Task: estimate the HISS result for Ta<sub>2</sub>CrRu (space group P4/mmm, no. 123).
Answer: lowest optical phonon at the zone centre (negative if imaginary) 105.7 cm⁻¹

Task: estimate the EAM (force field) result for Zr<sub>4</sub>Al (space group I4/m, no. 87).
Answer: lowest optical phonon at the zone centre (negative if imaginary) 101.1 cm⁻¹

Task: estimate the HSE03 result for InPd (space group P6<sub>3</sub>/mmc, no. 194) (with the lattice vectors of InCu).
Answer: lowest optical phonon at the zone centre (negative if imaginary) 83.47 cm⁻¹

Q: What does vdW-DF3-opt2 give for YPdP (space group P63/mmc)?
A: The lowest optical phonon at the zone centre (negative if imaginary) is 28.80 cm⁻¹.

Q: What does PET-OMat-S (machine-learned potential) give for BaSr<sub>2</sub>CdTe<sub>4</sub> (space group Cmmm, no. 65)?
A: The lowest optical phonon at the zone centre (negative if imaginary) is 27.40 cm⁻¹.

Q: What does HSE06 hybrid DFT give for BaHgAsH (space group P4/nmm, no. 129) (-1% biaxial strain parallel to (001)) (remark: doubtful: it relaxed to a cell whose proportions differ from the given one's by over 8%)?
A: The lowest optical phonon at the zone centre (negative if imaginary) is -29.75 cm⁻¹.

Task: estimate the r2SCAN meta-GGA result for TiNi<sub>6</sub>Cd (space group P4/mmm, no. 123).
Answer: lowest optical phonon at the zone centre (negative if imaginary) 120.1 cm⁻¹

Task: estimate the r2SCAN meta-GGA result for CuBiS2 (space group Pnma) (at 3 GPa).
Answer: lowest optical phonon at the zone centre (negative if imaginary) 24.89 cm⁻¹, mean lattice thermal conductivity at 300 K 3.387 W/(m K) and mean lattice thermal conductivity at 300 K with a single isotope of each element 3.394 W/(m K)
As measured, CuBiS2 (Pnma) at ambient pressure has a thermal conductivity of 0.5 W/(m K) (300 K).

Q: What does PET-OMat-S (machine-learned potential) give for ScAu<sub>4</sub> (space group I4/m, no. 87)?
A: The lowest optical phonon at the zone centre (negative if imaginary) is 68.26 cm⁻¹.

Q: What does DFT (PBEsol) give for Sr<sub>4</sub>GeS<sub>5</sub> (space group I4/mmm, no. 139)?
A: The lowest optical phonon at the zone centre (negative if imaginary) is -173.6 cm⁻¹.

Q: What does r2SCAN meta-GGA give for CaIrCoSi<sub>2</sub> (space group I-4m2, no. 119)?
A: The lowest optical phonon at the zone centre (negative if imaginary) is 179.9 cm⁻¹.

Task: estimate the optB88-vdW result for TaAuCo (space group P6<sub>3</sub>/mmc, no. 194).
Answer: lowest optical phonon at the zone centre (negative if imaginary) -60.29 cm⁻¹

Q: What does DFT (PBEsol) give for Cu<sub>2</sub>ZnPbSe<sub>4</sub> (space group I-4, no. 82) (external pressure of 2 GPa)?
A: The lowest optical phonon at the zone centre (negative if imaginary) is 52.17 cm⁻¹.

Q: What does DFT-LDA give for MnAl5 (space group P-62m) (+1% biaxial strain in the (0001) plane)?
A: The lowest optical phonon at the zone centre (negative if imaginary) is 172.1 cm⁻¹.

Task: estimate the HISS result for Cr<sub>3</sub>N (space group P-6m2, no. 187) (remark: doubtful).
Answer: lowest optical phonon at the zone centre (negative if imaginary) 86.11 cm⁻¹

Q: What does PET-MAD-S 1.6 (machine-learned potential) give for NaLi<sub>3</sub>Sr<sub>2</sub>Te<sub>4</sub> (space group Cm, no. 8)?
A: The lowest optical phonon at the zone centre (negative if imaginary) is 52.44 cm⁻¹.

Task: estimate the DFT (PBEsol) result for Cs<sub>3</sub>RbAu<sub>4</sub> (space group Pm-3m, no. 221).
Answer: lowest optical phonon at the zone centre (negative if imaginary) 12.71 cm⁻¹, mean electronic relative permittivity 4.173, long-wavelength refractive index (mean over directions) 2.043 and birefringence (extraordinary less ordinary index) 0.000

Q: What does DFT (PBEsol) give for Sr2ZnCuAs2 (space group P-6m2)?
A: The lowest optical phonon at the zone centre (negative if imaginary) is -35.66 cm⁻¹.

Task: estimate the PET-OMat-S (machine-learned potential) result for CoNi<sub>2</sub>Mn (space group R-3m, no. 166).
Answer: lowest optical phonon at the zone centre (negative if imaginary) 102.0 cm⁻¹

Q: What does DFT (PBEsol) give for Ag2O3 (space group Fdd2) (-3% biaxial strain in the (100) plane, other dimensions held)?
A: The lowest optical phonon at the zone centre (negative if imaginary) is 105.0 cm⁻¹.

Q: What does DFT (PBEsol) give for Ca<sub>2</sub>La<sub>4</sub>CoNi<sub>3</sub> (space group Cm, no. 8) (-1% biaxial strain parallel to (001))?
A: The lowest optical phonon at the zone centre (negative if imaginary) is 55.10 cm⁻¹.

Q: What does r2SCAN meta-GGA give for Ru<sub>4</sub>GeSi<sub>3</sub> (space group R3, no. 146) (external pressure of 4 GPa)?
A: The lowest optical phonon at the zone centre (negative if imaginary) is 156.5 cm⁻¹, the mean lattice thermal conductivity at 300 K is 13.05 W/(m K), the lattice thermal conductivity across the c axis at 300 K is 12.69 W/(m K), the lattice thermal conductivity along the c axis at 300 K is 13.79 W/(m K) and the mean lattice thermal conductivity at 300 K with a single isotope of each element is 13.50 W/(m K).

Q: What does DFT (PBEsol) give for Ag<sub>2</sub>CuSbS<sub>4</sub> (space group I-42m, no. 121)?
A: The lowest optical phonon at the zone centre (negative if imaginary) is 46.38 cm⁻¹.

Task: estimate the DFT (PBEsol) result for CaZn<sub>2</sub>P<sub>2</sub> (space group P-3m1, no. 164) (uniaxial strain ∥ [11-20]: +1.5%).
Answer: lowest optical phonon at the zone centre (negative if imaginary) 87.43 cm⁻¹, mean lattice thermal conductivity at 300 K 6.577 W/(m K), lattice thermal conductivity across the c axis at 300 K 7.318 W/(m K), lattice thermal conductivity along the c axis at 300 K 5.094 W/(m K) and mean lattice thermal conductivity at 300 K with a single isotope of each element 6.789 W/(m K)
Experiment gives unstrained CaZn2P2 (P-3m1) a thermal conductivity of 3.3 W/(m K) (295 K, experimental lattice thermal conductivity).

Task: estimate the HSE06 hybrid DFT result for Ti<sub>2</sub>Mo<sub>2</sub>Ru (space group I4/mmm, no. 139).
Answer: lowest optical phonon at the zone centre (negative if imaginary) 132.8 cm⁻¹

Q: What does DFT (PBEsol) give for ZrCuSiAs-type CeCuOSe (with the lattice vectors of CeCuOTe)?
A: The lowest optical phonon at the zone centre (negative if imaginary) is 38.74 cm⁻¹.

Task: estimate the DFT (PBEsol) result for NbWMo<sub>2</sub>Si<sub>8</sub> (space group Pmmm, no. 47).
Answer: lowest optical phonon at the zone centre (negative if imaginary) 156.7 cm⁻¹, electron-phonon coupling constant λ 0.207 and electrons' mean free path at 300 K 11.26 nm

Q: What does vdW-DF-cx give for Ca<sub>2</sub>Pb<sub>3</sub>Bi<sub>2</sub>O<sub>2</sub> (space group P-4m2, no. 115)?
A: The lowest optical phonon at the zone centre (negative if imaginary) is 34.02 cm⁻¹.

Q: What does r2SCAN meta-GGA give for Mg<sub>2</sub>BN<sub>2</sub>Cl (space group C2/c, no. 15) (with the lattice vectors of Mg<sub>2</sub>BN<sub>2</sub>Br)?
A: The lowest optical phonon at the zone centre (negative if imaginary) is 69.36 cm⁻¹.

Task: estimate the MACE-MPA-0 (machine-learned potential) result for BaSrScAsO<sub>6</sub> (space group F-43m, no. 216).
Answer: lowest optical phonon at the zone centre (negative if imaginary) 101.1 cm⁻¹

Task: estimate the r2SCAN meta-GGA result for TaSnSe<sub>2</sub> (space group P-6m2, no. 187) ([1-100] axis strained by -2.25%, remaining dimensions unchanged).
Answer: lowest optical phonon at the zone centre (negative if imaginary) 31.59 cm⁻¹

Task: estimate the HSE06+D3 result for iodine trichloride (ICl<sub>3</sub>) (space group P-1, no. 2) (external pressure of 6 GPa).
Answer: lowest optical phonon at the zone centre (negative if imaginary) 65.70 cm⁻¹